Computed values

Within PBEsol, the (11-20) facet of Hf4GeC2Bi (space group P-6m2) (5.0-Å-thick slab) is found to have a calculated band gap of 0.00 eV.
PdCaAs (space group I41md) was studied in r2SCAN, where its calculated band gap equals 0.00 eV.
PbCaSrCl6 (space group P42nm) was studied in HSE06, where its calculated band gap equals 5.56 eV.
Within TM, NiMoTi2 (space group P4/mmm) is found to have a calculated band gap of 0.00 eV.
Within HSEsol, ordered Sn0.25Ge0.75S (space group R3) is found to have a calculated band gap of 1.85 eV. In the lab, Sn0.25Ge0.75S (Pnma) shows a band gap of 1.4 eV (nanostructure, diffuse reflectance).
K3TeO3I (space group P3) was studied in HSE06, where its calculated band gap equals 5.06 eV.
BiInS3 (space group Cmc21) was studied in HSE06+D3(BJ), where its calculated band gap equals 2.00 eV. Measurements on BiInS3 (Pnma) find a band gap of 1.3 eV (film, 500 nm, optical absorption).
Within HSE06, In3Y2LaTe6 (space group C2/m) is found to have a calculated band gap of 0.35 eV.
CeSrKCl6 (space group P-31c) was studied in HSE06, where its calculated band gap equals 4.87 eV.
BeH2 (space group I-42d) (-1.2% axial strain in the [100] direction) was studied in HSE06, where its calculated band gap equals 5.82 eV.
GaTi6N (space group R-3) was studied in PBEsol, where its calculated band gap equals 0.00 eV.
RhGe13Si17P (space group Pm) was studied in HSE06, where its calculated band gap equals 0.00 eV.